Calculated properties

r²SCAN run on Zn2TiO4 (dizinc titanate) [P4_322, no. 95], (110)-oriented surface, top layer half a layer of Zn, then O finished: surface energy = 1.07 J m-2
r²SCAN run on CeFe2H6 [P6/mmm, no. 191] finished: net magnetization = 0.65 μ_B/atom
GFN1-xTB (tight binding) run on GaAl3P3Sb [Amm2, no. 38] finished: G_Hill = 32.83 GPa, Young's modulus (Voigt–Reuss–Hill average) = 85.08 GPa, isotropic Poisson ratio (VRH) = 0.296, Vickers hardness (empirical model) = 4.957 GPa, aggregate compressional wave velocity V_P = 5.794 km/s, polycrystalline transverse sound velocity = 3.119 km/s
AM05 run on HfCuSn [P4/nmm, no. 129] finished: volume = 18.2 Å³ per atom
r²SCAN run on Ti2IrPt [Cmmm, no. 65] finished: reflectivity at 450 nm = 54 %, reflectivity at 550 nm = 54 %, reflectivity at 633 nm = 55 %, reflectivity at 650 nm = 55 %
r²SCAN with HSE06 band edges run on antiperovskite Ca3SnO [Pm-3m], interstitial H, in the growth that favours it most finished: charge-state +1 formation energy (E_F at the VB maximum) = 1.32 eV, charge-state 0 formation energy (E_F at the VB maximum) = 1.56 eV, charge-state -1 formation energy (E_F at the VB maximum) = 1.85 eV
HSE06 with spin–orbit coupling run on LiNb3O8 (lithium triniobate) [Cmcm, no. 63], electron transport finished: Seebeck coefficient at 600 K and a carrier concentration of 1e+18 cm⁻³ = -644 μV K⁻¹, Seebeck coefficient at 600 K and a carrier concentration of 1e+19 cm⁻³ = -446 μV K⁻¹, Seebeck coefficient at 600 K and a carrier concentration of 1e+20 cm⁻³ = -251 μV K⁻¹, Seebeck coefficient at 600 K and a carrier concentration of 1e+21 cm⁻³ = -75 μV K⁻¹
r²SCAN run on La3Ru2Sn3 [C2/m, no. 12] finished: 11 component of the elastic stiffness tensor in Voigt notation = 97.6 GPa, 12 component of the elastic stiffness tensor in Voigt notation = 54.0 GPa, 13 component of the elastic stiffness tensor in Voigt notation = 32.3 GPa, 22 component of the elastic stiffness tensor in Voigt notation = 147 GPa, 23 component of the elastic stiffness tensor in Voigt notation = 36.9 GPa, 33 component of the elastic stiffness tensor in Voigt notation = 145 GPa
r²SCAN with HSE06 band edges run on Lu5GaS9 [P-1, no. 2], antisite gallium on the sulfur sublattice, 2i site at (0.35, 0.68, 0.28) finished: unpaired-electron count n_unp at a net charge of +3 = 0.00, unpaired-electron count n_unp at a net charge of +2 = 1, unpaired-electron count n_unp at a net charge of +1 = 0.00, unpaired-electron count n_unp at a net charge of 0 = 1, unpaired-electron count n_unp at a net charge of -1 = 2
r²SCAN run on Sr3FeN3 [Cmcm] finished: hull distance = 55 meV atom⁻¹, atomisation energy per atom = 4.24 eV/atom, density ρ = 4.76 g cm⁻³
rVV10 run on MnSeF [P3m1, no. 156], under +2.25% shear between [11-20] and [1-100] finished: net magnetization = 1.33 μ_B/atom
r²SCAN run on CrNb2CN2 [Immm, no. 71], +3% biaxial strain in (010), no Poisson relaxation finished: net magnetization = 0.00 μ_B/atom
r²SCAN run on ZrPdAl5 [P4/mmm, no. 123] finished: Zr 4d PDOS at E_F (states/eV/Zr atom) = 0.73, Pd 4d PDOS at E_F (states/eV/Pd atom) = 0.14, Al 3p PDOS at E_F (states/eV/Al atom) = 0.24
r²SCAN+rVV10 run on KAuPuSe3 [Cmcm] finished: hull distance = 0.0 meV atom⁻¹, atomisation energy per atom = 4.01 eV/atom, density ρ = 7.44 g cm⁻³
r²SCAN run on V6Mo2Mn [C2/m, no. 12] finished: resistivity × MFP, worst axis = 12.8 ×10⁻¹⁶ Ω m²
HSE06 with spin–orbit coupling run on InAs/Al0.625Ga0.375As0.125Sb0.875 heterojunction, (001) orientation, at the in-plane lattice constant of InAs finished: conduction band offset ΔE_c (positive if lower in InAs) = 1.343 eV, valence band offset ΔE_v (positive if lower in Al0.625Ga0.375As0.125Sb0.875) = -0.298 eV, calculated E_g(InAs) = 0.300 eV, calculated E_g(Al0.625Ga0.375As0.125Sb0.875) = 1.345 eV
r²SCAN run on (112)-oriented CsWReSiN6 surface [I4_1/a, no. 88] (remark: may be polar) finished: surface energy = 1.21 J m-2
r²SCAN+rVV10, from the optical spectrum run on simple cubic barium bismuth oxide finished: free-carrier plasma frequency ω_p = 4.09 eV
HSE06 with spin–orbit coupling run on stannite Cu2BeSnS4 finished: intrinsic charge-carrier density (n_i, 600 K) = 5.2e+14 cm^-3, intrinsic charge-carrier density (n_i, 900 K) = 5.5e+16 cm^-3
HSE06 with spin–orbit coupling run on zinc-blende InSb [F-43m], electrons finished: peak τ-scaled power factor σS²/τ at 600 K under the constraint abs(S) ≥ 100 μV K⁻¹ = 1.2 ×10¹⁰ W/(m K² s)
PBEsol run on SrLaAgSe3 [C2/m, no. 12] finished: volume = 26.9 Å³ per atom
PBEsol, with the gap widened to HSE06's run on TbHI2 [R3m, no. 160] (remark: 4f levels left out) finished: electronic part of the relative permittivity after widening the bandgap to that of HSE06 = 4.7, static relative permittivity ε_r with the bandgap opened to match HSE06 = 7.1
r²SCAN run on MgGaRhO4 [Imma, no. 74] finished: strongest infrared line wavenumber = 543 1/cm, absolute infrared intensity of the most intense band = 788 km/mol, sum of IR intensities = 4083 km/mol, highest infrared-active longitudinal optical mode frequency = 739 1/cm
r²SCAN+rVV10 run on RhPtBi4 [P21/c] finished: DOS(E_F) (with SOC) = 0.57 per eV per atom
WC run on Rb2NiF5 [P4/mmm, no. 123], FM spin arrangement finished: density of states within about 0.4 eV of the Fermi energy = 0.212 states/eV per atom, DOS spin polarization near E_F = 11.20 %, maximum site-projected spin moment = 0.095 μ_B
r²SCAN run on tetragonal barium dioxide finished: volume = 16.6 Å³ per atom [observed: volume 16.52 Å³/atom (diffraction)]
r²SCAN run on BaGa2B2O7 [Cmcm] finished: mass-specific heat capacity at 300 K = 0.484 kJ/(kg K)
r²SCAN run on (001)-oriented Ba3Ti2S6 surface [I4/mmm, no. 139] finished: surface energy = 0.26 J m-2
r²SCAN+rVV10 run on bilayer of CaCl2O4 (remark: this method failed a lab check: normal stiffness) finished: normal traction–separation stiffness = 67.7 GPa/nm
PBEsol run on Mo4IrRhCu2 [P4/mmm, no. 123], -3% equibiaxial strain in (001) finished: density of states within about 0.2 eV of the Fermi energy = 0.966 states/eV per atom, strain energy = 33.71 meV atom⁻¹, average in-plane stress (σ_xx + σ_yy)/2 (tensile > 0) = -14.27 GPa
r²SCAN+rVV10 run on Ag2PbRuBr8 [P2/m, no. 10] finished: volume = 28.1 Å³ per atom
r²SCAN+U run on NiSnO3 (nickel(II) stannate) [R3c, no. 161] finished: G-modulus = 93.0 GPa, Young's modulus of elasticity = 241 GPa, transverse contraction ratio = 0.29, density ρ = 6.79 g cm⁻³, hydrostatic bulk modulus = 194 GPa, elastic anisotropy index Aᵁ = 0.06